Compound	Symmetry	Theory	Result	lab value
TaIrZn2	Pmmn	r²SCAN	energy above the hull (EAH) 54 meV atom⁻¹; E_coh 4.85 eV/atom; Fermi-level density of states 0.32 per eV per atom; bare Sommerfeld coefficient 2.96 mJ/(mol K²); theoretical density 13.7 g cm⁻³; SOC-corrected formation energy -0.349 eV/atom	-
MgPdAg2	P4/mmm	r²SCAN	energy above the hull (EAH) 41 meV atom⁻¹; E_coh 3.21 eV/atom; Fermi-level density of states 0.24 per eV per atom; bare Sommerfeld coefficient 2.24 mJ/(mol K²); theoretical density 8.75 g cm⁻³	-
LaPdSb	P63/mmc	r²SCAN+rVV10	energy above the hull (EAH) 6 meV atom⁻¹; E_coh 5.08 eV/atom; Fermi-level density of states 0.19 per eV per atom; bare Sommerfeld coefficient 1.32 mJ/(mol K²); theoretical density 8.06 g cm⁻³; SOC-corrected formation energy -1.256 eV/atom	-
LaNiSn	P-62m	r²SCAN	energy above the hull (EAH) 14 meV atom⁻¹; E_coh 4.58 eV/atom; Fermi-level density of states 0.24 per eV per atom; bare Sommerfeld coefficient 1.68 mJ/(mol K²); theoretical density 7.91 g cm⁻³; SOC-corrected formation energy -0.638 eV/atom	LaNiSn (Pnma): Sommerfeld coefficient = 11.4 mJ/(mol K²) (at low temperatures, from the heat capacity)
La3Ir2Si4	C2/m	r²SCAN	energy above the hull (EAH) 72 meV atom⁻¹; E_coh 5.92 eV/atom; Fermi-level density of states 0.36 per eV per atom; bare Sommerfeld coefficient 7.56 mJ/(mol K²); theoretical density 7.94 g cm⁻³; SOC-corrected formation energy -0.950 eV/atom	-
MgMnAu4Al2	R-3m	r²SCAN	energy above the hull (EAH) 29 meV atom⁻¹; E_coh 3.66 eV/atom; Fermi-level density of states 0.25 per eV per atom; bare Sommerfeld coefficient 4.72 mJ/(mol K²); theoretical density 11.68 g cm⁻³; SOC-corrected formation energy -0.447 eV/atom	-
Tl3Cu2SnBr9	P-3m1	r²SCAN+rVV10	energy above the hull (EAH) 43 meV atom⁻¹; E_coh 2.86 eV/atom; Fermi-level density of states 0.22 per eV per atom; bare Sommerfeld coefficient 7.8 mJ/(mol K²); theoretical density 6.15 g cm⁻³; SOC-corrected formation energy -0.678 eV/atom	-
Y2Pd2In	C2/c	r²SCAN	energy above the hull (EAH) 53 meV atom⁻¹; E_coh 4.64 eV/atom; Fermi-level density of states 0.55 per eV per atom; bare Sommerfeld coefficient 6.50 mJ/(mol K²); theoretical density 7.63 g cm⁻³	-
Ti2VCo3	P4/mmm	r²SCAN	energy above the hull (EAH) 4 meV atom⁻¹; E_coh 5.02 eV/atom; Fermi-level density of states 0.44 per eV per atom; bare Sommerfeld coefficient 6.24 mJ/(mol K²); theoretical density 6.94 g cm⁻³	-
YInBi	I4/mmm	r²SCAN+rVV10	energy above the hull (EAH) 121 meV atom⁻¹; E_coh 3.82 eV/atom; Fermi-level density of states 0.46 per eV per atom; bare Sommerfeld coefficient 3.24 mJ/(mol K²); theoretical density 8.13 g cm⁻³; SOC-corrected formation energy -0.637 eV/atom	-
ZrPd6Al5	Cmmm	r²SCAN	energy above the hull (EAH) 69 meV atom⁻¹; E_coh 4.85 eV/atom; Fermi-level density of states 0.35 per eV per atom; bare Sommerfeld coefficient 9.8 mJ/(mol K²); theoretical density 7.95 g cm⁻³	-
Sr8Pd2N	C2/m	r²SCAN+rVV10	energy above the hull (EAH) 51 meV atom⁻¹; E_coh 3.05 eV/atom; Fermi-level density of states 0.58 per eV per atom; bare Sommerfeld coefficient 15.2 mJ/(mol K²); theoretical density 3.78 g cm⁻³	-